{"formula": "trigonal C2 Hf3 N4 V3", "sg": "P3m1", "xc": "DFT-PBEsol", "elastic tensor component C33 [GPa]": 461.8, "elastic tensor component C44 [GPa]": 185.2, "VRH Poisson's ratio": 0.257, "polycrystalline longitudinal elastic wave velocity v_l [km s⁻¹]": 6.926, "polycrystalline transverse sound velocity [km s⁻¹]": 3.962, "Θ_D (elastic) [K]": 605.4}
{"formula": "rock-salt SrSe", "sg": "Fm-3m", "xc": "HSEsol", "elastic tensor component C33 [GPa]": 109, "elastic tensor component C44 [GPa]": 22.9, "elastic tensor component C66 [GPa]": 22.9}
{"formula": "trigonal PGO", "sg": "P3", "xc": "rev-vdW-DF2", "elastic tensor component C33 [GPa]": 88.9, "elastic tensor component C44 [GPa]": 19.6, "elastic tensor component C66 [GPa]": 20.8, "measured": "C33 = 93 GPa (298 K, ultrasonic pulse superposition), C44 = 22.3 GPa (298 K, ultrasonic), C66 = 21.3 GPa (298 K, ultrasonic pulse superposition)"}
{"formula": "CaLa2Ru", "sg": "P4/mmm", "xc": "DFT-PBEsol", "elastic tensor component C33 [GPa]": 53.13, "elastic tensor component C44 [GPa]": 6.32, "ħω_p (directional average) [eV]": 2.986, "basal-plane Drude plasma energy ħω_p [eV]": 3.244, "c-axis Drude plasma frequency [eV]": 2.385, "product of resistivity and electron mean free path, averaged over directions [10⁻¹⁶ Ω m²]": 19.04}
{"formula": "tetragonal intermetallic LaCoIn2Bi", "sg": "P4/mmm", "xc": "hybrid DFT (HSE06)", "elastic tensor component C33 [GPa]": 114.3, "elastic tensor component C44 [GPa]": 22.96, "VRH Poisson's ratio": 0.328, "polycrystalline longitudinal elastic wave velocity v_l [km s⁻¹]": 3.503, "polycrystalline transverse sound velocity [km s⁻¹]": 1.773, "Θ_D (elastic) [K]": 201.1}
{"formula": "tetragonal cobalt monoboride", "sg": "I4_1/amd", "xc": "hybrid DFT (HSE06)", "elastic tensor component C33 [GPa]": 670.6, "elastic tensor component C44 [GPa]": 165.4, "VRH Poisson's ratio": 0.278, "polycrystalline longitudinal elastic wave velocity v_l [km s⁻¹]": 8.558, "polycrystalline transverse sound velocity [km s⁻¹]": 4.747, "Θ_D (elastic) [K]": 803.4, "measured": "CoB (Pnma): Debye temperature = 696 K (calorimetric, low-temperature specific heat)"}
{"formula": "cubic palladium", "sg": "Fm-3m", "xc": "PBE+D3", "elastic tensor component C33 [GPa]": 233, "elastic tensor component C44 [GPa]": 73.4, "elastic tensor component C66 [GPa]": 73.4, "measured": "C44 = 71.7 GPa (fcc, 298 K)"}
{"formula": "CsCl-type CsBr", "sg": "Pm-3m", "xc": "vdW-DF2", "elastic tensor component C33 [GPa]": 29.5, "elastic tensor component C44 [GPa]": 7.3, "elastic tensor component C66 [GPa]": 7.3, "measured": "C44 = 7.6 GPa (single crystal, 298 K, adiabatic)"}